In the gas phase, Ce has an electron affinity of 0.60 eV as a free atom. K's electron affinity is 0.50 eV. Tables give the electron affinity of Gd as 0.21 eV. What is the electron affinity of Na? It is 0.55 eV.